Calculated properties

r2SCAN+rVV10 run on CsAg2Br3 (Cmcm) finished: shear modulus = 5 GPa, Young's modulus = 14 GPa
r2SCAN run on NaTlO2 (R-3m) finished: shear modulus = 44 GPa, Young's modulus = 113 GPa
r2SCAN run on CsCl-type ScAl finished: shear modulus = 47 GPa, Young's modulus = 118 GPa
r2SCAN run on ScHfW2B6 (Amm2) finished: shear modulus = 240.4 GPa, Young's modulus = 561 GPa
r2SCAN run on MgTa2S4 (Pnnm) finished: shear modulus = 63 GPa, Young's modulus = 154 GPa
r2SCAN run on PtF3 (R-3) finished: shear modulus = 17 GPa, Young's modulus = 46 GPa
r2SCAN run on TaC (P63/mmc) finished: shear modulus = 147 GPa, Young's modulus = 384 GPa [observed: TaC (Fm-3m): shear modulus 216 GPa (room-temperature experiment of Brown et al. 1966), Young's modulus 540 GPa]
r2SCAN run on NaLiS (P4/nmm) finished: shear modulus = 26.3 GPa, Young's modulus = 64 GPa
r2SCAN run on BaSnF4 (P4/mmm) finished: shear modulus = 22 GPa, Young's modulus = 61 GPa
PBE run on TiMn2 (Fd-3m) finished: shear modulus = 62.5 GPa, Young's modulus = 170 GPa [observed: TiMn2 (P63/mmc): Young's modulus 217 GPa (micro-indentation at room temperature)]
r2SCAN run on SrIrPtSnSi (P4/nmm) finished: shear modulus = 60 GPa, Young's modulus = 155 GPa
r2SCAN+rVV10 run on Cu2ThSe4 (Cccm) finished: shear modulus = 20 GPa, Young's modulus = 54 GPa
r2SCAN run on CoNiBeSi (R-3m) finished: shear modulus = 115.5 GPa, Young's modulus = 294 GPa
r2SCAN run on Cr2BeB6 (P6/mmm) finished: shear modulus = 168.8 GPa, Young's modulus = 402 GPa
r2SCAN+rVV10 run on CsK2Au3Bi2 (P63/mmc) finished: shear modulus = 9 GPa, Young's modulus = 23 GPa
r2SCAN run on Li3NbO4 (Pmn2_1) finished: shear modulus = 30.5 GPa, Young's modulus = 79 GPa
r2SCAN+U run on Co5Al3O12 (C2/m) finished: shear modulus = 105 GPa, Young's modulus = 273 GPa
r2SCAN+rVV10 run on NaCuTe (P6_3/mmc) finished: shear modulus = 21.9 GPa, Young's modulus = 55.3 GPa
r2SCAN+rVV10 run on ThSbTe (P4/nmm) finished: shear modulus = 36 GPa, Young's modulus = 93 GPa
r2SCAN run on Zr2TlGe2Te2 (I4/mmm) finished: shear modulus = 19 GPa, Young's modulus = 51 GPa
r2SCAN run on Cr3Ni (P4/mmm) finished: shear modulus = 93 GPa, Young's modulus = 225 GPa
r2SCAN run on GdPt2Ge2 (C2/m) finished: shear modulus = 29 GPa, Young's modulus = 81 GPa
r2SCAN+U run on MnO2 (Fd-3m) finished: shear modulus = 75 GPa, Young's modulus = 185 GPa
r2SCAN run on CoNiP4 (P21/c) finished: shear modulus = 58 GPa, Young's modulus = 155 GPa